Calculated properties

When YZr5O12 (P1) is calculated with r2SCAN, the volume per atom is 12 A^3/atom.
When KTeS3 (P-1) is calculated with r2SCAN+rVV10, the volume per atom is 28 A^3/atom.
We ran r2SCAN on KNaO6At2 (R3) and found that its hole conductivity effective mass (directional harmonic mean) is 0.299 m_0, its max. Γ phonon freq. (computed cell) is 718.0 cm-1 and its mixing energy relative to KO3At and NaO3At in the R3c structure is 12.45 meV atom⁻¹.
We ran PET-MAD-S 1.6+D3(BJ) (machine-learned potential) on GaAl2P2Sb (I-4m2) and found that its single-crystal elastic constant C44 is 51.71 GPa, its ν (Hill average) is 0.267, its theoretical Vickers hardness (Hv, empirical model) is 5.836 GPa, its polycrystalline P-wave velocity is 5.709 km/s, its isotropic aggregate VS is 3.218 km/s and its Debye characteristic temperature from elastic data is 375.9 K.
When La3Ru2Au (P4/mmm) is calculated with r2SCAN, the resistivity × MFP, worst axis is 25.0 ×10⁻¹⁶ Ω m².
We ran r2SCAN+U on YCrTiO5 (Pbam) and found that its Vzz(Y) is 6.15 ×10²¹ V/m², its Y-site field-gradient asymmetry parameter is 0.91, its Vzz(Cr) is 0.39 ×10²¹ V/m², its Cr-site field-gradient asymmetry parameter is 0.12, its magnitude of the Cr quadrupole coupling constant is 1.43 MHz and its frequency of the uppermost Cr NQR line is 0.715 MHz.
We ran r2SCAN on ErNi3Al9 (R32) and found that its volume per atom is 16 A^3/atom. Experimentally, it has a volume of 16.05 Å³/atom (diffraction).
We ran r2SCAN on Sm2BiO2 (I4/mmm) and found that its O 2p orbital occupancy per atom is 4.8 and its O 2p-band center vs. EF (occupied states) is -4.55 eV.
When a Se interstitial (Se(i)) in YBiSe3 (P2_1/m) is calculated with r2SCAN+rVV10 with HSE06 band edges (remark: further charges may be stable), the zero-phonon energy for electron capture at a centre of charge -1 is 0.98 eV, the lattice reorganization energy λ (e⁻ capture, initial q = -1) is 0.81 eV, the average phonon energy for electron capture in charge state -1 is 14 meV, the lower-bound Huang-Rhys factor for capture of an electron by the defect with charge -1 is 59.1 and the classical energy barrier to non-radiative electron capture by the defect in charge state -1 is 0.01 eV.
We ran r2SCAN+rVV10 on C10H10Br2HgN6O2 (P-1) and found that its average net Bader charge per Hg atom is 0.80 e, its average net Bader charge per C atom is 0.77 e, its average net Bader charge per O atom is -1.25 e, its average net Bader charge per N atom is -1.30 e, its average net Bader charge per H atom is 0.27 e and its average net Bader charge per Br atom is -0.44 e.
When Al7PAs2Sb4 (R3m) is calculated with r2SCAN0, the theoretical band gap Eg is 1.9 eV.
When C12H20OS4 (P-1) is calculated with r2SCAN+rVV10, the C 2p orbital occupancy per atom is 2.9, the occupied C 2p band centre relative to the VBM is -4.69 eV, the H 1s orbital occupancy per atom is 0.6, the occupied H 1s band centre relative to the VBM is -4.74 eV, the O 2p orbital occupancy per atom is 4.8 and the occupied O 2p band centre relative to the VBM is -3.25 eV.